Computed values

RuIn3 in P42/mnm by BLYP -> vL 3.95 km s⁻¹, shear wave velocity 2.26 km s⁻¹, ΘD 255 K [experimental value: Debye temperature = 258 K (single crystal, calorimetric, specific heat)]
glassy Si24.5B16.3O30.8N28.4 by r²SCAN+rVV10 (remark: a learned potential made the glass) -> vL 7.77 km s⁻¹, shear wave velocity 4.47 km s⁻¹
Ni2NbSn in Fm-3m by LAK -> vL 5.10 km s⁻¹, shear wave velocity 2.32 km s⁻¹, ΘD 306 K [experimental value: Debye temperature = 206 K (calorimetric, low-temperature specific heat)]
glassy Si16.4Ca10B7.6Al6O54.1N6 by r²SCAN+rVV10 (remark: a learned potential made the glass) -> vL 5.81 km s⁻¹, shear wave velocity 3.23 km s⁻¹
glassy Si-La-B-O (cation ratio Si:La:B = 50:33:17) by r²SCAN+rVV10 (remark: a learned potential made the glass) -> vL 4.73 km s⁻¹, shear wave velocity 2.53 km s⁻¹
Ag by optB88-vdW -> vL 3.63 km s⁻¹, shear wave velocity 1.63 km s⁻¹, ΘD 208 K [experimental value: longitudinal speed of sound = 3.65 km/s (polycrystal, 295 K), transverse speed of sound = 1.59 km/s (polycrystal, 293 K), Debye temperature = 215 K (fcc, 298 K)]